How well do first-principles methods describe B1 BaO?

### Direct gap
| source | value | notes |
|---|---|---|
| GW (G0W0@PBE) | 3.23 eV | calculated |
| GLLB-SC, on the r2SCAN structure | 4.62 eV | calculated |
| GW (G0W0@PBEsol) | 3.22 eV | calculated |
| GW (G0W0@r2SCAN) | 3.84 eV | calculated |
| r²SCAN | 2.38 eV | calculated |
| r2SCAN+D3 | 2.34 eV | calculated |
| PBE0 | 4.03 eV | calculated |
| LDA | 1.73 eV | calculated |
| MN15-L | 2.00 eV | calculated |
| evGW0 from PBE | 3.95 eV | calculated |
| mBJ | 3.43 eV | calculated |
| GW (G0W0@HSE06) | 3.75 eV | calculated |
| HSE | 3.31 eV | calculated |
| GW (G0W0@LDA) | 3.38 eV | calculated |
| measured | 3.98 eV | smallest direct gap, NaCl type, single crystal, 2 K, direct gap at X point |

### Transverse speed of sound
| source | value | notes |
|---|---|---|
| PET-OMAD-S (machine-learned potential) | 2.502 km/s | calculated |
| PET-OMat-S+D3(BJ) (machine-learned potential) | 2.562 km/s | calculated |
| WC | 2.574 km/s | calculated |
| N12 | 2.462 km/s | calculated |
| GGA-PBE | 2.452 km/s | calculated |
| r²SCAN | 2.5 km/s | calculated |
| AM05 | 2.608 km/s | calculated |
| HSE | 2.499 km/s | calculated |
| r2SCAN+rVV10 | 2.51 km/s | calculated |
| optPBE-vdW | 2.499 km/s | calculated |
| rigid-ion Morse (force field) | 2.186 km/s | calculated |
| PBE+SOC | 2.604 km/s | calculated |
| LDA | 2.549 km/s | calculated |
| GGA-PBEsol | 2.474 km/s | calculated |
| measured | 2.43 km/s | rock salt, polycrystal |
| measured | 2.436 km/s | rock salt, single crystal, 298 K, Hill average from single-crystal constants, ultrasonic pulse |

### Highest zone-center phonon (calculated without LO-TO splitting)
| source | value | notes |
|---|---|---|
| vdW-DF3-opt2 | 103 cm⁻¹ | calculated |
| BEEF-vdW | 93.5 cm⁻¹ | calculated |
| HSE | 95.8 cm⁻¹ | calculated |
| r2SCAN+D3 | 110 cm⁻¹ | calculated |
| GGA-PBEsol | 78.01 cm⁻¹ | calculated |
| vdW-DF2 | 114 cm⁻¹ | calculated |
| revTPSS | 91.4 cm⁻¹ | calculated |
| PBE0 | 100 cm⁻¹ | calculated |
| r²SCAN | 103.9 cm⁻¹ | calculated |
| GGA-PBE | 73.32 cm⁻¹ | calculated |
| optB88-vdW | 108 cm⁻¹ | calculated |
| rVV10 | 114 cm⁻¹ | calculated |
| PET-OMat, harmonic, on a structure that the potential relaxed and DFT didn't | 95.8 cm⁻¹ | calculated |
| LDA | 106.6 cm⁻¹ | calculated |
| measured | 146 cm⁻¹ | infrared TO mode |

### Thermal expansion at 300 K
| source | value | notes |
|---|---|---|
| first-order quasi-harmonic phonons in HSE06 (with r2SCAN's k-mesh correction) | 17.3 10⁻⁶/K | calculated |
| GGA-PBEsol | 15.14 10⁻⁶/K | calculated |
| GGA-PBE | 18.24 10⁻⁶/K | calculated |
| fully quasi-harmonic phonons in HSE06 (with r2SCAN's k-mesh correction) | 19.5 10⁻⁶/K | calculated |
| r2SCAN, quasi-harmonic to first order | 15.2 10⁻⁶/K | calculated |
| r²SCAN | 15.2 10⁻⁶/K | calculated |
| LDA | 12.48 10⁻⁶/K | calculated |
| PET-OMAD-S (machine-learned potential) | 17.89 10⁻⁶/K | calculated |
| measured | 17.8 10⁻⁶/K | cubic |
| measured | 12.8 10⁻⁶/K | NaCl type, mean coefficient on heating, labelled alpha-1000 |

### Shear modulus
| source | value | notes |
|---|---|---|
| r2SCAN+rVV10 | 38 GPa | calculated |
| vdW-DF-cx | 38.1 GPa | calculated |
| optPBE-vdW | 36.71 GPa | calculated |
| vdW-DF3-opt2 | 38.1 GPa | calculated |
| r2SCAN0 | 38.7 GPa | calculated |
| r2SCANh | 37.9 GPa | calculated |
| HSE | 37.58 GPa | calculated |
| GGA-PBE | 35.38 GPa | calculated |
| LDA | 40.68 GPa | calculated |
| rev-vdW-DF2 | 37.8 GPa | calculated |
| revPBE | 33.1 GPa | calculated |
| PBE0 | 37.8 GPa | calculated |
| r²SCAN | 37.27 GPa | calculated |
| GGA-PBEsol | 37.7 GPa | calculated |
| measured | 36.7 GPa | - |
| measured | 35.4 GPa | - |
| measured | 36 GPa | 298 K |
| measured | 35.55 GPa | rock salt, single crystal, 298 K, Hill average from single-crystal constants, ultrasonic pulse |

### C12
| source | value | notes |
|---|---|---|
| GGA-PBEsol | 49.07 GPa | calculated |
| vdW-DF-cx | 47 GPa | calculated |
| PBE0 | 50.2 GPa | calculated |
| r²SCAN | 48.01 GPa | calculated |
| LDA | 51.37 GPa | calculated |
| HSE | 50.18 GPa | calculated |
| MACE-MPA-0+D3(BJ) (machine-learned potential) | 39.2 GPa | calculated |
| N12 | 50.04 GPa | calculated |
| r2SCAN+D4 | 48.2 GPa | calculated |
| BLYP | 44.2 GPa | calculated |
| MS2 | 48.2 GPa | calculated |
| GGA-PBE | 46.04 GPa | calculated |
| r2SCAN+D3 | 48.2 GPa | calculated |
| rVV10 | 45.3 GPa | calculated |
| measured | 50 GPa | experimental value quoted from Madelung's handbook |
| measured | 48.1 GPa | single crystal, 293 K, ultrasonic |

### Static dielectric constant
| source | value | notes |
|---|---|---|
| HSE | 67.1 | calculated |
| GGA-PBE | 114.4 | calculated |
| r2SCAN0 | 43.9 | calculated |
| BLYP | 94.8 | calculated |
| PBE+D3 | 84.4 | calculated |
| r2SCANh | 51.8 | calculated |
| r2SCAN+D3 | 54.1 | calculated |
| revPBE+D3 | 84.1 | calculated |
| HSE06+D3 | 47.4 | calculated |
| r²SCAN | 59.3 | calculated |
| LDA | 92.58 | calculated |
| GGA-PBEsol | 108.4 | calculated |
| r2SCAN+D4 | 57.1 | calculated |
| PBE0 | 61.3 | calculated |
| measured | 32.8 | - |
| measured | 34 | rocksalt |

### Bulk modulus
| source | value | notes |
|---|---|---|
| vdW-DF2 | 66.6 GPa | calculated |
| AM05 | 73.4 GPa | calculated |
| revPBE+D3(BJ) | 70.49 GPa | calculated |
| SCAN | 76.8 GPa | calculated |
| GGA-PBEsol | 78.12 GPa | calculated |
| N12 | 75 GPa | calculated |
| LDA | 86.19 GPa | calculated |
| HSEsol | 82.5 GPa | calculated |
| PBE+SOC | 70.69 GPa | calculated |
| PBE0 | 75.9 GPa | calculated |
| rigid-ion Morse (force field) | 57.4 GPa | calculated |
| LAK | 74 GPa | calculated |
| GGA-PBE | 69.49 GPa | calculated |
| r²SCAN | 76 GPa | calculated |
| measured | 74.06 GPa | 298 K, isothermal |
| measured | 66.2 GPa | halite, 298 K, isothermal, K' fixed at 5.7 |
| measured | 68.5 GPa | - |

### Heat capacity at 300 K
| source | value | notes |
|---|---|---|
| GGA-PBE | 48.8 J/(K mol BaO) | calculated |
| GGA-PBEsol | 48.3 J/(K mol BaO) | calculated |
| r²SCAN | 48 J/(K mol BaO) | calculated |
| r2SCAN, quasi-harmonic to first order, at constant pressure, with the electrons' part, if any | 48.2 J/(K mol BaO) | calculated |
| first-order quasi-harmonic phonons in HSE06 (with r2SCAN's k-mesh correction) | 48.6 J/(K mol BaO) | calculated |
| PET-OMAD-S (machine-learned potential) | 48.74 J/(K mol BaO) | calculated |
| LDA | 47.68 J/(K mol BaO) | calculated |
| measured | 46 J/(mol K) | heat capacity, rock salt, 293 K |
| measured | 47.78 J/(mol K) | heat capacity |
| measured | 47.8 J/(mol K) | heat capacity, 298 K |
| measured | 47.28 J/(mol K) | heat capacity, rock salt, 298 K |

### Density
| source | value | notes |
|---|---|---|
| r2SCANh | 6.01 g/cm³ | calculated |
| r2SCAN0 | 6.06 g/cm³ | calculated |
| HSEsol | 6.21 g/cm³ | calculated |
| SCAN | 6 g/cm³ | calculated |
| r2SCAN+rVV10 | 6.06 g/cm³ | calculated |
| GGA-PBEsol | 6.158 g/cm³ | calculated |
| PBE0 | 6.02 g/cm³ | calculated |
| HSE06+D3 | 6.091 g/cm³ | calculated |
| rev-vdW-DF2 | 6.031 g/cm³ | calculated |
| r²SCAN | 5.98 g/cm³ | calculated |
| LDA | 6.182 g/cm³ | calculated |
| HSE | 6.02 g/cm³ | calculated |
| GGA-PBE | 5.88 g/cm³ | calculated |
| measured | 6.09 g/cm³ | halite, calculated from molar volume |
| measured | 6.02 g/cm³ | halite type |